First-principles data

* ZrTiCSe (R3m): rMS-RPBEl calculated E_gap 0.0 eV
* Sr3Zn3Bi (P6_3/m): r2SCAN Sr-4d N(EF) per eV per Sr atom 0.49, Zn-3d N(EF) per eV per Zn atom 0.006, Bi-6s N(EF) per eV per Bi atom 0.015, Bi-6p N(EF) per eV per Bi atom 0.076
* BaZnGa (P63/mmc), on the lattice of SrZnGa: PBEsol lowest ω_opt(Γ) (< 0 if imaginary) 72.99 cm-1
* ScTiFe4 (F-43m): r2SCAN net magnetization 1.1 μB per atom
* calcite-type FeBO3 (R-3c): rVV10 volume per atom 9 Å3/atom; vs experiment: volume = 8.95 Å³/atom (diffraction)
* UPb (I41/amd): r2SCAN interband ε2 at 0.5 eV 46, interband ε2 at 0.75 eV 35, interband ε2 at 1 eV 31, interband ε2 at 1.25 eV 26, interband ε2 at 1.5 eV 25, interband ε2 at 2 eV 26
* Mg2Ag7ZnSb2 (Cmmm): r2SCAN L* 80, CIE 1976 a* coordinate 2, CIELAB yellow-blue coordinate b* 5, C* 5
* Mo2Si3C5 (R3m), uniaxial strain ∥ [0001]: -1.5%: r2SCAN lowest ω_opt(Γ) (< 0 if imaginary) 78.35 cm-1